Calculations on CrIn2MnO6 [P1] with r2SCAN+U shifted to the HSE06 gap yield a long-wavelength limit of the optical refractive index n∞ of 2.16, an ε∞ of 4.69, a n(589 nm) of 2.26, an optical birefringence (λ → ∞) of 0.161, an optical anisotropy Δn (589 nm) of 0.217 and an Abbe number of 12. With r2SCAN, we obtain for AlZn2Au7 [P3m1] a density of states at the Fermi energy of 0.30 per eV per atom. With r2SCAN+U, we obtain for Cu2LaBa2TlO7 [Pmm2] a main component Vzz of the EFG tensor at Tl of -40.6 ×10²¹ V/m², an asymmetry parameter η of the Tl EFG tensor of 0.82, a main component Vzz of the EFG tensor at Ba of -6.50 ×10²¹ V/m², an asymmetry parameter η of the Ba EFG tensor of 0.15, a Ba NQCC (absolute value) of 37.1 MHz and a highest Ba NQR frequency of 18.6 MHz. Calculations on SnGeTe2 [R3m] with derived from AMSET without the carriers' screening of phonons (r2SCAN's bands fitted to HSE06's, with spin-orbit coupling), and from the phonons' Boltzmann equation (r2SCAN+rVV10) yield a peak n-type ZT at 300 K with the calculated lattice thermal conductivity of 0.28. With BEEF-vdW, we obtain for PdTe5 [P-1] a density of states within about 0.4 eV of the Fermi energy of 0.502 states/eV per atom. With r2SCAN, we obtain for Ag2LaSrGe2 [P-3m1] a rigidity modulus of 28.6 GPa, a Young's modulus of elasticity of 74.2 GPa, a Poisson's coefficient ν of 0.30, a mass density of 6.51 g/cm³, a bulk modulus (K) of 56.8 GPa and a universal anisotropic index of 0.57. Calculations on In2AuMg5 [Pbam] with r2SCAN yield a plasma frequency of 5.82 eV, a root-mean-square Fermi velocity of 9.09 ×10⁵ m/s, a λ × ρ0 of 14.0 ×10⁻¹⁶ Ω m², a minimum plasma frequency of 5.46 eV, a ħω_p (max) of 6.21 eV and a ρλ product along the best axis of 12.8 ×10⁻¹⁶ Ω m². Calculations on SnRuFeNb [F-43m] with r2SCAN yield a N_4d(EF) of Nb in states/(eV·Nb atom) of 0.23, a N_3d(EF) of Fe in states/(eV·Fe atom) of 0.53, a N_4d(EF) of Ru in states/(eV·Ru atom) of 0.34, a N_5s(EF) of Sn in states/(eV·Sn atom) of 0.009 and a N_5p(EF) of Sn in states/(eV·Sn atom) of 0.11. Calculations on pyrochlore Ti2Y2O7 [Fd-3m] with PBEsol yield a unit cell dimension a of 10.047 Å. Experiment gives it a = 10.095 Å (pyrochlore, X-ray diffraction). Calculations on body-centered cubic Ru with LAK yield a cell volume per atom of 15 A^3/atom. When Ru (P63/mmc) is measured, the volume is 13.57 Å³/atom (diffraction). With PBEsol, we obtain for the neutral point defect V_Co (8-fold site) in Ga3Co4Mn [R-3m] (supercell size: 32 atoms) a density of states within about 0.4 eV of the Fermi energy of 0.663 states/eV per atom, a spin polarisation in the vicinity of the Fermi level of 25.76 % and a maximum atom-resolved spin moment of 3.048 μB. With r2SCAN+rVV10 shifted to the HSE06 gap, we obtain for Cs3InSe3 [C2/m] a refractive index at 589 nm at 36° to the c axis of 2.06, a nb(589 nm) of 2.15 and a real part of the refractive index at 589 nm with the electric field 49° off the a axis of 2.18. With r2SCAN with the coupling to phonons, we obtain for RhYSi [Pnma] a r2SCAN electronic specific heat coefficient γ, including any spin-orbit correction of 4.04 mJ/(mol K²). Calculations on GdPSe2S2 [P-1] with r2SCAN+rVV10 yield an effective mass of electrons (15° from the normal to the a–c plane) of 0.62 mₑ, an electron effective mass along a direction 5° from [100] of 1.3 mₑ and an electron m* at 15° relative to the c axis of 2.1 mₑ. With r2SCAN, we obtain for NpMn2Ba2N6 [R-3m] an abs(m_spin) on Mn (SOC) of 1.42 μB and an abs(m_spin) on Np (SOC) of 1.72 μB. Calculations on Zr5HfN3 [Cmmm] with r2SCAN yield a mass density of 7.80 g/cm³, a formation energy with respect to competing phases of 2 meV/atom, a cohesive energy of the solid of 6.84 eV/atom and a D(EF) of 0.42 per eV per atom. With r2SCAN+rVV10, we obtain for Cu2BiTe2 [P63/mmc] a nearest-neighbour bond length d(Cu–Te) of 2.62 Å and a nearest-neighbour bond length d(Bi–Cu) of 2.83 Å. With HSE06, we obtain for CuZr6Si2 [P-62m] a calculated VBM–CBM gap of 0.0 eV. With PBEsol, we obtain for Al4Cu3Ag2Ti [Cm] a θD from the mean sound velocity of 293.8 K. Calculations on KPuF6 [P-31c] with r2SCAN yield a Pu magnetic moment of 2.65 μB. Calculations on mobile electrons in InBiTe2 [R3m] with r2SCAN + SOC (remark: The undoped crystal's own electrons and holes change the coefficient by 10 μV/K or more up to 10²⁰ per cm³ at 300 K, up to 10²⁰ at 600 K and up to 10²⁰ at 900 K, and the second set's often at heavier doping and lower temperature too. Those values, of which some even have their sign reversed, hang on the overlap, and on giving electrons and holes the same relaxation time. r2SCAN can close a real gap. HSE06 gives these bands no gap) yield a Seebeck coefficient S at T = 600 K and doping concentration 1e+18 cm⁻³ of 16 μV/K, a Seebeck coefficient S at T = 600 K and doping concentration 1e+20 cm⁻³ of -62 μV/K and a Seebeck coefficient S at T = 600 K and doping concentration 1e+21 cm⁻³ of -75 μV/K. With r2SCAN, we obtain for InNi9Si2 [P4/mmm] a main component Vzz of the EFG tensor at In of 2.88 ×10²¹ V/m², an asymmetry parameter η of the In EFG tensor of 0.00, an In NQCC (absolute value) of 53.8 MHz, a highest In NQR frequency of 8.97 MHz, a main component Vzz of the EFG tensor at Si of -0.34 ×10²¹ V/m² and an asymmetry parameter η of the Si EFG tensor of 0.00. With r2SCAN, we obtain for Na3Cr3TaSe8 [R-3m] an average Bader charge of Na of 0.86 e, an average Bader charge of Cr of 1.27 e, an average Bader charge of Ta of 1.90 e and an average Bader charge of Se of -1.03 e. With r2SCAN+U, we obtain for Sr2YCu2FeO7 [Ima2] a calculated VBM–CBM gap of 0.5 eV. With r2SCAN, we obtain for Ba2BN2F [Pnma] (calculated at 300 K) a constant-volume heat capacity of 1.70 MJ/(m³ K). With r2SCAN+rVV10 shifted to the HSE06 gap, we obtain for Cs2Ca2InCl7 [I4/mmm] a long-wavelength limit of the optical refractive index n∞ of 1.72, an ε∞ of 2.94, a n(589 nm) of 1.75, an optical birefringence (λ → ∞) of 0.004, an optical anisotropy Δn (589 nm) of 0.003 and an Abbe number of 31. Calculations on HfZn6O8 [Fm-3m] with r2SCAN yield a lowest optical phonon frequency at Γ (imaginary shown as negative) of 46.11 cm⁻¹, an average ε∞ of 4.527, a static refractive index n(0) averaged over directions of 2.128 and a birefringence (ne − no) of 0.000. Calculations on LaPt2ZnSi2 [P-3m1] with r2SCAN yield a phonon contribution to the basal-plane electrical resistivity at 300 K of 35.00 uOhm cm, a phonon-induced electrical resistivity in the c direction at 300 K of 80.28 uOhm cm, a λ of 1.044 and an electron MFP at 300 K of 3.450 nm. Calculations on NbHf2S3Te3 [P3m1] with rev-vdW-DF2 yield a heat of formation of -1.1 eV/atom. With r2SCAN+U shifted to the HSE06 gap, we obtain for VFeTl2F6 [I4/mmm] a long-wavelength limit of the optical refractive index n∞ of 1.81, an ε∞ of 3.28, a n(589 nm) of 1.85, an optical birefringence (λ → ∞) of 0.024, an optical anisotropy Δn (589 nm) of 0.037 and an absorption threshold for vertical transitions at α = 1 μm⁻¹ of 3.37 eV. With MACE-MPA-0 (machine-learned potential), we obtain for Ni2Co2Mn [C2/m] a bulk elastic modulus of 169 GPa. Calculations on ZnMg2O3 [Cmc21] with r2SCAN yield a calculated Eg (nonpolar reference) of 2.64 eV.